Calculated properties

Ba2NO6H3 in #189 by r2SCAN meta-GGA => maximum squared thickness-shear coupling factor 3.3 %, maximum e31,f 0.31 C/m2, maximum harvesting FOM (e31,f)²/(ε_0ε_r) 1.4 GPa
CrKF6 in #148 by r²SCAN+U => ΔEf -2.61 eV atom⁻¹
TiLa2MgO6 in #148 by DFT (PBEsol) => ΔEf -3.39 eV atom⁻¹
HfMg6O8 in #225 by r2SCAN meta-GGA => density of states effective mass for electrons 0.38 m_e, NC (300 K) 5.9e+18 cm^-3, splitting between the lowest and second-lowest conduction bands 0.82 eV, effective hole mass 2.6 m_e, density of states effective mass of holes 15 m_e, valence band effective density of states Nv at 300 K 1.4e+21 cm^-3
MgSO4 in #82 by r2SCAN meta-GGA => principal EFG component Vzz at the Mg site 0.26 ×10²¹ V/m², (Vxx − Vyy)/Vzz at the Mg site 0.00, size of the Mg NMR quadrupolar coupling CQ 1.26 MHz, highest-frequency Mg NQR line 0.378 MHz, principal EFG component Vzz at the S site -0.28 ×10²¹ V/m², (Vxx − Vyy)/Vzz at the S site 0.00 [measured: MgSO4 (Cmcm): field gradient asymmetry 0.91 (for S, by solid-state NMR)]
Fe4ULiP4 in #65 by WC => DOS near EF (about ±0.4 eV) 0.869 states/eV per atom
GaRuMn3Sb5 in #156 by r²SCAN+rVV10 (remark: the magnetic order is undecided) => largest atomic magnetic moment 3.94 μ_B, Js 0.60 T, magnitude of the spin polarisation P at the Fermi energy 3 %, E(lowest non-FM order) − E(FM) 0.0 meV per magnetic atom
Ag2ZnSiS4 in Pc, holes by r²SCAN + SOC => Seebeck coefficient S at T = 900 K and doping concentration 1e+18 cm⁻³ 780 μV K⁻¹, Seebeck coefficient S at T = 900 K and doping concentration 1e+19 cm⁻³ 582 μV K⁻¹, Seebeck coefficient S at T = 900 K and doping concentration 1e+20 cm⁻³ 387 μV K⁻¹, Seebeck coefficient S at T = 900 K and doping concentration 1e+21 cm⁻³ 207 μV K⁻¹
Mo(110) on top of CuGaSe2(101) by r²SCAN+rVV10 (remark: this method failed a lab check: work of separation) => work of separation 2.36 J/m²
TeSe2 in #166 by HSE06 + SOC => undoped Seebeck coefficient at 300 K -242 μV K⁻¹, undoped Seebeck coefficient at 600 K -108 μV K⁻¹, undoped Seebeck coefficient at 900 K -61 μV K⁻¹
RuHo2B6 in #55 by r2SCAN meta-GGA => principal EFG component Vzz at the Ru site -3.17 ×10²¹ V/m², (Vxx − Vyy)/Vzz at the Ru site 0.19, size of the Ru NMR quadrupolar coupling CQ 35.2 MHz, highest-frequency Ru NQR line 10.5 MHz
Pd(111) on top of Y2SiO5(11-1) by r²SCAN+rVV10 (remark: this method failed a lab check: work of separation) => work of separation 1.20 J/m²
Au2V2Nb in #139 by r2SCAN meta-GGA => imaginary part of the interband dielectric function at 0.5 eV 57, imaginary part of the interband dielectric function at 0.75 eV 44, imaginary part of the interband dielectric function at 1 eV 38, imaginary part of the interband dielectric function at 1.25 eV 34, imaginary part of the interband dielectric function at 1.5 eV 32, imaginary part of the interband dielectric function at 2 eV 30
cubic BaF2, Li(i) defect by HSE06 hybrid DFT (remark: further charges may be stable) => donor level (+1/0) above Ev 7.81 eV, donor ionization energy (+1/0) 0.95 eV
KGdMnS3 in Cmcm by r²SCAN+rVV10 shifted to the HSE06 gap => zero-frequency electronic refractive index 2.20, high-frequency dielectric constant ε∞ 4.82, refractive index n (λ = 589 nm) 2.31, optical anisotropy Δn in the long-wavelength limit 0.190, birefringence (λ = 589 nm) 0.251, νd 13
amorphous silicon barium oxynitride (Si0.75Ba0.25O0.683N0.711) by r²SCAN+rVV10 (remark: a learned potential made the glass) => electronic dielectric constant 3.26, εs 9.45